Measured properties

compound, source, unit-cell volume [Å³]
"H6C5S2O (P21/c, Z = 4, 100 K, diffraction)", experimental, 639
"LiH3C3O3 (C2/m, 80 atoms per cell, 293 K, diffraction)", experimental, 728